When monoclinic YTh3O8 (C2/m) is calculated with r2SCAN meta-GGA, the magnetisation is 0.068 T.
We ran r²SCAN+rVV10 on TlBiSiS4 (P21/c) and found that its field gradient Vzz (Tl) is 6.65 ×10²¹ V/m², its field gradient's asymmetry (Tl) is 0.29, its field gradient Vzz (Bi) is 9.58 ×10²¹ V/m², its field gradient's asymmetry (Bi) is 0.96, its quadrupole coupling size (Bi) is 97.7 MHz and its highest NQR line (Bi) is 15.0 MHz.
We ran r2SCAN meta-GGA on hexagonal Zr2GeN (P6_3/mmc) and found that its states at the Fermi level is 0.39 per eV per atom.
We ran r²SCAN+U on triclinic Li2FeIn(P2O7)2 (P1) and found that its magnetic moment is 0.00 μB per atom.
We ran PBE0 on N on O's site in rutile SnO2 (P42/mnm) and found that its transition level above valence band (0/-1) is 2.88 eV.
We ran r²SCAN with HSE06 band edges on the nitrogen vacancy (V_N) in orthorhombic CdGaON (Pca2_1) (in equilibrium with the host's decomposition products) (remark: further charges may be stable) and found that its formation energy with Fermi level in mid gap is 1.25 eV.
We ran r2SCAN meta-GGA on Na5Tb4Si4O16F (I-4) and found that its electron Frohlich coupling is 2.86, its electron polaron binding is 167 meV, its electron polaron mass is 0.91 m_e, its hole Frohlich coupling is 10.8 and its mean longitudinal polar phonon is 56 meV.
When V6BC3 (P21/m) is calculated with r2SCAN meta-GGA, the mean interband ε2 from 800 to 2500 nm is 43.
We ran HSE06 hybrid DFT on migration of the zinc interstitial in zinc-blende gallium(III) arsenide (2+ charge state) and found that its migration barrier (in all three dimensions) is 0.48 eV.
When tetragonal ScHfZnGa (P4mm) is calculated with r2SCAN meta-GGA, the nearest neighbours (Hf–Zn) is 2.85 Å, the nearest neighbours (Sc–Zn) is 2.85 Å and the nearest neighbours (Sc–Ga) is 2.87 Å.
We ran r²SCAN+rVV10 on Ag3InCl7 (Cm) and found that its volume is 25.3 Å³ per atom.
When cubic Rb2CdPuO6 (Fm-3m) is calculated with r2SCAN meta-GGA, the colour CIELAB (L*) is 52, the colour CIELAB (a*) is 0.00, the colour CIELAB (b*) is -16 and the colour CIELAB (C*) is 16.
We ran r2SCAN meta-GGA on a dilute Sn impurity in hexagonal CoRu7 (P-6m2) (remark: it replaces Ru) and found that its heat of solution at saturation is 0.72 eV and its change of volume is 6.2 Å³ per solute atom.
When Mo6AlSi (P4/mmm) is calculated with LAK, the calculated band gap is 0.00 eV.
We ran r2SCAN meta-GGA on tetragonal Rb2PdF4 (P4/mmm) and found that its formation energy is -2.38 eV per atom.
We ran r2SCAN meta-GGA on monoclinic Y6CSe2S3 (C2/m) and found that its formation energy is -1.96 eV per atom.
When the indium vacancy (V_In) in delafossite copper indium oxide (R-3m) is calculated with r²SCAN with HSE06 band edges (remark: further charges may be stable), the transition level above valence band (-2/-3) is 1.30 eV and the transition level below conduction band (-2/-3) is 0.39 eV.
Experiment gives unstrained VPt3 (I4/mmm) a saturation moment per atom of 0.025 μB (4.2 K, high-field magnetization to 150 kOe). When D022 VPt3 (under biaxial strain of -0.75% in the (100) plane) is calculated with r2SCAN meta-GGA, the magnetic moment is 0.26 μB per atom.
When M'-lutetium orthotantalate (P2/c) (under biaxial strain of +1.5% in the (010) plane) is calculated with r2SCAN meta-GGA, the hole mass (harmonic mean over directions) is 1.650 m_e, the median energy of the optical transitions is 9.175 eV, the energy relative to the unstrained cell is 5.628 meV/atom and the mean in-plane stress, positive in tension is 5.247 GPa.
We ran r²SCAN+rVV10 with HSE06 band edges on Sn on Bi's site in BiIn3S4 (Cc) and found that its transition level above valence band (+3/+1) is 0.48 eV, its transition level below conduction band (+3/+1) is 0.72 eV, its transition level above valence band (+1/-1) is 1.06 eV and its transition level below conduction band (+1/-1) is 0.14 eV.
We ran r2SCAN meta-GGA on C15 Laves phase BaRh2 and found that its magnetisation is 0.10 T and its spin polarisation at Fermi level is -34 %.
When Ba2MgPt3Sb4 (P-4m2) is calculated with r²SCAN+rVV10, the field gradient Vzz (Ba) is 3.49 ×10²¹ V/m², the field gradient's asymmetry (Ba) is 0.77, the quadrupole coupling size (Ba) is 19.9 MHz, the highest NQR line (Ba) is 10.9 MHz, the field gradient Vzz (Mg) is -0.49 ×10²¹ V/m² and the field gradient's asymmetry (Mg) is 0.00.
We ran HSE06 hybrid DFT on a carbon dopant on an antimony site (C_Sb) in orthorhombic zinc monoantimonide and found that its transition level above valence band (0/-1) is 0.00 eV and its transition level below conduction band (0/-1) is 0.62 eV.
When rhombohedral Sn3GeSi (R3m) is calculated with SCAN+rVV10 (remark: doubtful: it includes the strain energy of another functional's geometry), the formation energy is 0.11 eV per atom.
We ran HISS on tetragonal Sc2Cu2In (101) (P4/mbm) (12.3-Å-thick slab) and found that its calculated band gap is 0.00 eV.
We ran r2SCAN meta-GGA on La2MnCo3 (Cmcm) and found that its magnetic moment is 0.00 μB per atom.
We ran r²SCAN+rVV10 on rhombohedral CdGa4As4S (R3m) and found that its density is 5.23 g/cm³, its energy above competing phases is 7 meV/atom and its cohesive energy is 3.38 eV/atom.
When a chlorine dopant on an oxygen site (Cl_O) in tetragonal Sc2WO6 (P4_2/mnm) (crystallographic site 4f, (x, y, z) = (0.29, 0.29, 0)) is calculated with HSE06 hybrid DFT (remark: further charges may be stable), the transition level above valence band (+1/0) is 3.34 eV and the transition level below conduction band (+1/0) is 0.59 eV.
When tetragonal HoAgS2 (P4_32_12) is calculated with r2SCAN meta-GGA, the distance to the next valence band is 0.00 eV.
When Mg on Tm's site in TmMoO4F (C2/m) is calculated with r²SCAN with HSE06 band edges (remark: further charges may be stable), the unpaired electrons outside 4f shells (charge 0) is 1 and the unpaired electrons outside 4f shells (charge -1) is 0.00.
When rhombohedral MoS2(0001) on a monoclinic AlNbO4(001) substrate is calculated with r²SCAN+rVV10, the work of separation is 0.40 J/m², the shortest distance across is 3.09 Å and the interface dipole is -0.12 eV.
When orthorhombic BaCu2Ge3O9·H2O (Cmcm) is calculated with r²SCAN shifted to the HSE06 gap, the refractive index at 589 nm (along a) is 1.87, the refractive index at 589 nm (along b) is 1.86 and the refractive index at 589 nm (along c) is 1.81.